Calculated properties

Ca6As2ON (space group P4/mmm) by r²SCAN → Im ε_inter at ħω = 0.5 eV 18, Im ε_inter at ħω = 0.75 eV 5.6, Im ε_inter at ħω = 1 eV 4.6, Im ε_inter at ħω = 1.25 eV 3.5, Im ε_inter at ħω = 1.5 eV 1.7, Im ε_inter at ħω = 2 eV 0.24
CoNi (space group Pmma) by r²SCAN → unscreened Drude plasma energy 6.94 eV, minimum unscreened plasma energy over polarizations 6.60 eV, LSPR quality factor −ε′/ε″ (λ = 633 nm) 0.55, solar absorptance at zero transmittance 29 %, visible light transmittance of a 10 nm film 15 %, hyperbolic spectral bandwidth Δ(ħω) 0.00 eV
Ba2Ca2P2S (space group I4/mmm) by HSE → calculated E_gap 1.1 eV
K3LaBi2Te6 (space group C2/m) by r2SCAN+rVV10 → electric field gradient Vzz at La 2.63 ×10²¹ V/m², ηQ(La) 0.02, La quadrupolar coupling magnitude 13.1 MHz, maximum lanthanum nuclear quadrupole resonance (NQR) frequency 2.80 MHz, electric field gradient Vzz at Bi -3.27 ×10²¹ V/m², ηQ(Bi) 0.06
La2IrPd3Sb4 (space group P-4m2) by r²SCAN → Fermi-level DOS projected onto La 5d orbitals (per eV per La atom) 0.53, Fermi-level DOS projected onto La 4f orbitals (per eV per La atom) 0.088, Fermi-level DOS projected onto Ir 5d orbitals (per eV per Ir atom) 0.97, Fermi-level DOS projected onto Pd 4d orbitals (per eV per Pd atom) 0.20, Fermi-level DOS projected onto Sb 5s orbitals (per eV per Sb atom) 0.039, Fermi-level DOS projected onto Sb 5p orbitals (per eV per Sb atom) 0.29
InGa7O12 (space group P-1), interstitial In by HSE (remark: further charges may be stable) → (+2/+1) CTL above the VBM 3.35 eV, (+2/+1) CTL below the CBM 0.59 eV, (+1/0) CTL above the VBM 3.91 eV, (+1/0) CTL below the CBM 0.03 eV
Ca2In3Sn (space group Pmm2) by r²SCAN → Fermi-level DOS including spin-orbit effects 0.47 per eV per atom
Ba2ThS6 (space group P42/nmc) by r2SCAN+rVV10 and r2SCAN → electron–LO-phonon coupling constant αe 2.29, polaronic binding energy of a conduction electron 67 meV, Fröhlich coupling constant α for holes 2.70, polaron binding energy for holes 80 meV
periclase (MgO), nitrogen–fluorine complex (N(O)–F(O)) by PBE0 (remark: F_O–N_O(+4) may not be converged) → binding energy Eb for (F(O)–N(O))•••• from F(O)• + N(O)••• (positive means attraction) -0.80 eV
Ca2LaAu3 (space group Cmmm) by r²SCAN → density ρ 9.10 g/cc, decomposition energy (negative if stable) 36 meV/atom, cohesion energy 3.90 eV/atom, N(EF) 0.59 per eV per atom
PtS (space group P42/mmc), -2.4% biaxial strain in the (110) plane by PET-OMat-S (machine-learned potential) → minimum optical phonon frequency ω_min at the Γ point (imaginary modes negative) 104.9 cm^-1
TaVSi6C8 (space group Pm), +3% uniaxial strain along [100], other dimensions held by r²SCAN → mean NN distance 1.918 Å, shortest Ta–neighbor distance in the first coordination shell 2.048 Å, distance from Ta to its farthest first-shell neighbor 2.107 Å
SrCa2InO (space group P4/mmm) by r2SCAN+rVV10 → net magnetization 0.0 μ_B/atom
olivine-type NaEuGeO4, at 600 K by r²SCAN → median mean free path Λ of thermal energy carriers 14 nm, median phonon group velocity (heat-carrying modes) 2.5 km s⁻¹, median relaxation time of heat-carrying phonons 5.5 ps
Au4BP (space group P4/mmm) by GGA-PBEsol → minimum optical phonon frequency ω_min at the Γ point (imaginary modes negative) -54.01 cm^-1
ordered Ga0.5Al0.5Sb (space group R3m) by GW (G0W0 from r2SCAN) → calculated smallest direct gap 1.19 eV, Z(VBM) 0.77, quasi-particle pole strength at the conduction band bottom 0.77, calculated SOC-corrected band gap 0.98 eV, calculated smallest same-k valence-to-conduction gap with SOC 0.98 eV
C12H14Cl4N4O2Pt (space group P-1), at 1.5 GPa by DFT-LDA (remark: doubtful) → reciprocal of the direction-averaged inverse hole effective mass 4.535 m₀
SnSe (space group P21/m), at 300 K by r2SCAN+rVV10 → lattice thermal conductivity along the a axis 1.2 W/m·K, κph ∥ b 2.0 W/m·K, lattice thermal conductivity along [001] 0.84 W/m·K [expt.: SnSe (Pnma): thermal conductivity = 1 W/(m K) (polycrystal, 95% dense, 295 K, laser flash), thermal conductivity = 1.7 W/(m K) (along c, 300 K, PPMS thermal transport option and laser flash)]
KTlPtF6 (space group P-31c) by r²SCAN → formation enthalpy -2.1 eV/atom
RhPtSb2 (space group P-3m1) by r²SCAN → real relative permittivity (n² − k²) at 633 nm -9.1, imaginary part of the dielectric constant at a wavelength of 633 nm 16
orthorhombic MoO3, chromium atom occupying a molybdenum lattice site (Cr(Mo)), in equilibrium with the phases into which the crystal would decompose by r2SCAN+rVV10 with HSE06 band edges → formation energy at the VBM for charge state +2 0.21 eV, formation energy at the VBM for charge state +1 0.98 eV, formation energy at the VBM for charge state 0 1.44 eV, formation energy at the VBM for charge state -1 3.81 eV, formation energy at the VBM for charge state -2 7.26 eV
LuVO3 perovskite, neutral vacant lutetium site (Va(Lu)), Lu-rich by r2SCAN+U → E_form 6.9 eV
tetragonal ZrAl3 by PBE0 → formation enthalpy -0.6 eV/atom [expt.: formation enthalpy = -0.5348 eV/atom (D023 tetragonal (tI16), 298 K, solution calorimetry in liquid Al)]
Bi6SnTe10 (0001) (space group R-3m), Te termination above Bi, Te, Bi, Te, Te, Bi, Te and Sn by r2SCAN+rVV10 → calculated Eg(surface) 0.65 eV
Sr2LaTaO6 (space group R-3) by r²SCAN → volume 15 A^3/atom
TaZn (space group Cmme) by r²SCAN → lightness (L*) 79, CIE a* 0.00, CIELAB b* 6, CIELAB chroma 6
Cs2LaPuS4 (space group P2/m) by r2SCAN+rVV10 → formation energy relative to the convex hull 4 meV/atom, cohesion energy 4.79 eV/atom, density ρ 5.16 g/cc, formation energy with SOC -2.062 eV/atom
MnCoSi4 (space group P4/mmm) by GGA-PBEsol → compression modulus 187 GPa
RbCrSe2O8 (space group P-3) by LC-ωPBE → calculated E_gap 10.6 eV
RuPdP (space group F-43m) by SevenNet-l3i5 (machine-learned potential) → formation enthalpy -0.4 eV/atom
IrAgZn2 (space group Fm-3m), 193Ir Mössbauer spectrum by r²SCAN → Ir isomer shift relative to Ir metal -0.55 mm/s, Ir quadrupole splitting 0.00 mm/s
La4Bi2S9 (space group Pnma), Sn on Bi's site, site 4c at 0.43 0.25 0.44 by r2SCAN+rVV10 with HSE06 band edges → unpaired-spin count for q = +1 0.00, unpaired-spin count for q = 0 1, unpaired-spin count for q = -1 0.00